Simulation summary

- Y3PtN (Cmcm, orthorhombic): r2SCAN calculated band gap with spin-orbit coupling 0.00 eV
- P2/c InTaO4(010) on P63mc GaN(10-10): r²SCAN+rVV10 with HSE06 band edges valence offset (film less substrate) -2.15 eV, conduction offset (film less substrate) 0.00811 eV
- Al5P3S3 (Pmm2): r2SCAN hole Frohlich coupling 1.40, hole polaron binding 77 meV, hole polaron mass 2.3 m_e, mean longitudinal polar phonon 51 meV
- Na2Ag3F8 (P-1, triclinic): r2SCAN Curie Weiss temperature 2.0 K
- ordered Ge0.25Si0.75 (R-3m, rhombohedral): HSE06 volume 20.7 Å³ per atom
- La2MgGa (P4/mmm, tetragonal): r2SCAN site moments (La) 0.03 μB
- Mg3Zn3S4Te2 (P3m1, trigonal): r2SCAN hole mass (harmonic mean over directions) 0.450 m_e
- MnPtAuZn (I-4m2): r2SCAN formation energy -0.45 eV per atom
- Ni7Rh3 (C2/m, monoclinic): r2SCAN elastic constant (C46) 1.0 GPa
- La3Rh2Au2Ge4 (Immm, orthorhombic): r2SCAN mean Bader basin volume (La) 21.8 Å³, mean Bader basin volume (Rh) 19.3 Å³, mean Bader basin volume (Au) 26.7 Å³, mean Bader basin volume (Ge) 19.6 Å³
- indium niobate (P2/c, monoclinic): r2SCAN volume 12.1 Å³ per atom; vs measured: volume 11.96 Å³/atom (diffraction)
- cubic PbSe(100)/cubic HoAuSn(100) interface: r²SCAN+rVV10 work of separation 0.81 J/m², shortest distance across 2.65 Å
- LaRuIr2Al4 (R-3m, rhombohedral): r2SCAN formation energy -0.85 eV per atom
- P63/mcm Zr5Si3(10-10) on Fm-3m Co2MnSi(110): r²SCAN+rVV10 work of separation 3.83 J/m², shortest distance across 2.35 Å, contact potential -0.354 eV
- Mg3Ga2Se6 (R3, rhombohedral), temperature: 600 K: r²SCAN+rVV10 lattice thermal conductivity 2.0 W/(m K), isotopically pure lattice thermal conductivity 2.1 W/(m K), lattice thermal conductivity in 100 nm grains 1.4 W/(m K), lattice thermal diffusivity 1.3 mm²/s, isochoric heat capacity 1.56 MJ/(m³ K), heat capacity weighted anharmonic linewidth percent of frequency 3.3
- LiYb4AuO8 (Cmmm, orthorhombic): HSE06 calculated least direct gap 3.84 eV
- Sc2Ni4GaGe3 (P-4m2): r2SCAN plasma frequency 4.59 eV, rms Fermi velocity 4.71 ×10⁵ m/s, resistivity times mean free path 11.8 ×10⁻¹⁶ Ω m², lowest plasma frequency 4.14 eV, highest plasma frequency 4.80 eV, resistivity times mean free path along best axis 10.7 ×10⁻¹⁶ Ω m²
- Bi2Cu(SeO3)4 (P21/c, monoclinic): r2SCAN formation energy -0.98 eV per atom
- La6Pt2AsSe3 (C2/m): r²SCAN+rVV10 electrons per atom (filled shells, As 4s) 1.5, band centre from the Fermi level (filled shells, As 4s) -10.45 eV, electrons per atom (filled shells, As 4p) 3.8, band centre from the Fermi level (filled shells, As 4p) -2.43 eV, electrons per atom (filled shells, Se 4p) 4.5, band centre from the Fermi level (filled shells, Se 4p) -3.96 eV
- TlDySe2 (R-3m, rhombohedral), Se-site N, at the defect's most favorable μ limit: r²SCAN+rVV10 with HSE06 band edges formation energy with Fermi level in mid gap 0.77 eV
- Sr3LaTa3Nb6Te3O36 (P-3m1, trigonal): r2SCAN magnetic moment 0.00 μB per atom
- amorphous Sc50Hf39Al11 oxide: r²SCAN with HSE06's shift (remark: a learned potential made the glass) calculated Tauc gap 5.46 eV, refractive index at 633 nm 2.079
- a-BaO–La2O3–SiO2 (48.2 mol% BaO, 20.5 mol% La2O3, 31.3 mol% SiO2): r²SCAN+rVV10 (remark: a learned potential made the glass) density 5.177 g/cm³, Young's modulus 53.4 GPa, mean coordination of the cations 6.00, mean bond length 2.461 Å, formation energy -3.35 eV/atom
- Pd2Te (Pnma, orthorhombic): r2SCAN bulk modulus 111 GPa
- Cs5Fe3O6 (P212121, orthorhombic): r²SCAN+U volume 23.1 Å³ per atom
- CsSb4O6I (P6/mmm, hexagonal): r²SCAN+rVV10 shifted to the HSE06 gap refractive index at 589 nm (across c) 2.22, refractive index at 589 nm (along c) 2.01
- ScSi (Pnma): HSE06 calculated band gap 0.00 eV; vs measured: ScSi (Cmcm): band gap 0 eV (metallic, no gap)
- VTiSiGe3 (C2): PBEsol volume 14.4 Å³ per atom
- Y3Ga5O12 (Ia-3d), (100) surface, ending in half a plane of YGa over 2 O, from the bulk band edges: r2SCAN surface ionization energy 6.82 eV
- cubic Ge(111)/tetragonal Bi2O2Te(101) interface: r²SCAN+rVV10 work of separation 1.01 J/m², shortest distance across 1.82 Å
- a-HfO2-GeO2 (molar ratio 92:8): r²SCAN+rVV10 (remark: a learned potential made the glass) density 9.072 g/cm³, Young's modulus 143.083 GPa, mean coordination of the cations 6.280, mean bond length 2.088 Å, formation energy -3.569 eV/atom
- Rb2K(CO3)2 (C2/m): r2SCAN states at the Fermi level per eV per atom of its element (C 2p) 0.00, states at the Fermi level per eV per atom of its element (O 2p) 1.43